DFT results

Compound & Symmetry & Theory & Mean atomic volume V$_{at}$ (T = 300 K) [Å3/atom] & ρ(300 K) [g/cm³] & Static-lattice bulk modulus [GPa] & Bulk modulus at 0 K [GPa] & Bulk modulus at 300 K [GPa] & Heat capacity C$_{p}$ at 300 K [J/(mol K)] & experimental value \\
\hline
Sr$_{2}$MnGe$_{2}$O$_{7}$ melilite & - & r²SCAN+U & 15.48 & 4.36 & 80 & 78 & 76 & 238 & - \\
MgTi$_{2}$O$_{4}$ & I4$_{1}$/a & r²SCAN+U & 11.34 & 3.85 & 162 & 158 & 157 & 132.3 & MgTi2O4 (spinel, Fd-3m): density 4.05 g/cm³ (pycnometry) \\
InAl7N8 & Cm & r2SCAN & 11.09 & 3.89 & 199 & 194 & 194 & 253 & - \\
ZrMoP & P-62m & r2SCAN & 16.08 & 7.51 & 205 & 202 & 200 & 68.1 & - \\
ordered In$_{0.75}$Ga$_{0.25}$P & P$\bar{4}$3m & r2SCAN & 24.45 & 4.57 & 72 & 71 & 71 & 45.0 & - \\
Ca$_{3}$Cr$_{2}$Si$_{3}$O$_{12}$ garnet & - & r²SCAN+U & 10.94 & 3.80 & 161 & 156 & 155 & 342 & volume 10.79 Å³/atom (diffraction), density 3.9 g/cm³ (uvarovite, 298 K), bulk modulus 162 GPa (uvarovite, adiabatic) \\
BaHf(BO$_{3}$)$_{2}$ & R$\bar{3}$c & r2SCAN & 13.13 & 5.48 & 88 & 85 & 84 & 165 & BaHf(BO3)2 (R3c): volume 13.00 Å³/atom (295 K, diffraction) \\
In8As7P & F-43m & r²SCAN+rVV10 & 27.93 & 5.48 & 61 & 60 & 60 & 379 & - \\
MgPt$_{5}$As & P4/mmm & r2SCAN & 16.02 & 15.91 & 201 & 198 & 193 & 171.5 & - \\
BaLu$_{2}$O$_{4}$ & Pnma & r2SCAN & 14.99 & 8.72 & 135 & 132 & 129 & 150.5 & - \\
alpha-quartz GeO$_{2}$ & P3$_{1}$21 & r2SCAN & 13.75 & 4.21 & 40 & 39 & 39 & 52.5 & volume 13.54 Å³/atom (298 K, diffraction), density 4.228 g/cm³ (α-quartz type, 298 K), bulk modulus 42 GPa (single crystal, from measured single-crystal elastic constants), heat capacity 52.09 J/(mol K) (trigonal, C8 type, 298 K) \\
VP$_{4}$ & C2/c & r2SCAN & 16.74 & 3.47 & 78 & 76 & 76 & 104.0 & - \\
orthorhombic MgGeN2 & Pna21 & r2SCAN & 11.85 & 4.38 & 162 & 158 & 157 & 68.8 & density 4.41 g/cm³ (X-ray density, X-ray powder diffraction) \\
Zn$_{2}$PN$_{3}$ & Cmc2$_{1}$ & r2SCAN & 10.55 & 5.35 & 195 & 190 & 188 & 100.8 & - \\
A15 Mo$_{3}$Ge & - & r2SCAN & 15.12 & 9.90 & 252 & 249 & 246 & 94.8 & density 9.7 g/cm³ (cubic) \\
alpha-quartz-type GaAsO$_{4}$ & - & r2SCAN & 13.93 & 4.14 & 36 & 36 & 35 & 106.2 & volume 13.63 Å³/atom (293 K, diffraction), density 4.2 g/cm³ (hexagonal, calculated from X-ray cell), heat capacity 118.26 J/(mol K) (298 K) \\
kagome CoSn & - & r2SCAN & 17.31 & 8.52 & 108 & 106 & 103 & 48.8 & - \\
ordered InSb$_{0.25}$As$_{0.75}$ & P$\bar{4}$3m & r²SCAN+rVV10 & 29.88 & 5.60 & 56 & 55 & 55 & 47.8 & - \\
Y3ScO6 & Ia-3 & r2SCAN & 14.29 & 4.74 & 154 & 150 & 148 & 202 & - \\
cubic BAs & F$\bar{4}$3m & r2SCAN & 13.82 & 5.15 & 141 & 137 & 137 & 34.4 & volume 13.63 Å³/atom (diffraction), density 5.22 g/cm³ (zincblende, 300 K), bulk modulus 148 GPa (cubic), heat capacity 31.4 J/(mol K) (zincblende, 300 K) \\
orthorhombic CaNbO$_{3}$ & - & r2SCAN & 12.36 & 4.86 & 179 & 175 & 172 & 103.5 & - \\
La4CuO7 & C2/m & r2SCAN & 15.38 & 6.58 & 123 & 120 & 116 & 262 & - \\
A-type La$_{2}$O$_{3}$ & - & r2SCAN & 16.67 & 6.49 & 116 & 114 & 111 & 111.0 & density 6.51 g/cm³ (hexagonal, X-ray), bulk modulus 113 GPa (powder, high-pressure equation of state), heat capacity 108.78 J/(mol K) (298 K); La2O3 (Ia-3): volume 18.62 Å³/atom (diffraction) \\
NiAs-type AlAs & P63/mmc & r2SCAN & 18.36 & 4.61 & 93 & 90 & 87 & 47.8 & bulk modulus 73 GPa (NiAs type, high-pressure phase, extrapolated to zero pressure, EDXD); AlAs (F-43m): volume 22.67 Å³/atom (diffraction), heat capacity 46 J/(mol K) (single crystal); AlAs (zincblende, F-43m): density 3.76 g/cm³ (calculated from lattice parameter) \\
LaRu$_{2}$Ge$_{2}$ & I4/mmm & r2SCAN & 18.97 & 8.51 & 121 & 120 & 116 & 120.0 & - \\
WSeS & P$\bar{6}$m2 & r²SCAN+rVV10 & 19.49 & 8.38 & 40 & 39 & 37 & 66.6 & - \\
ordered Hf$_{0.5}$Zr$_{0.5}$O$_{2}$ & Cmmm & r2SCAN & 12.79 & 7.22 & 216 & 212 & 211 & 58.2 & - \\
ZB InP & - & r²SCAN+rVV10 & 25.63 & 4.72 & 71 & 70 & 69 & 45.2 & volume 25.27 Å³/atom (diffraction), density 4.787 g/cm³ (300 K), bulk modulus 71.1 GPa (zincblende, ultrasonic), heat capacity 45.4 J/(mol K) (sphalerite, 298.2 K) \\
ordered Mg$_{0.5}$Hg$_{0.5}$SiAs$_{2}$ & I$\bar{4}$ & r2SCAN & 23.85 & 5.05 & 67 & 66 & 65 & 90.4 & - \\
Nb$_{5}$Pd$_{4}$P$_{4}$ & I4/m & r2SCAN & 15.16 & 8.54 & 200 & 196 & 191 & 303 & volume 14.86 Å³/atom (295 K, diffraction) \\
LaGeBO$_{5}$ & P3$_{1}$ & r2SCAN & 12.30 & 5.10 & 142 & 139 & 138 & 134.4 & volume 12.23 Å³/atom (diffraction) \\
tetragonal FeSi$_{2}$ & - & r2SCAN & 12.44 & 4.98 & 191 & 184 & 180 & 65.1 & volume 12.47 Å³/atom (diffraction), density 4.74 g/cm³ (tetragonal, 298 K), bulk modulus 182 GPa (α); FeSi2 (β-lebeauite, Cmce): heat capacity 15.79 cal/(mol K) (298 K) \\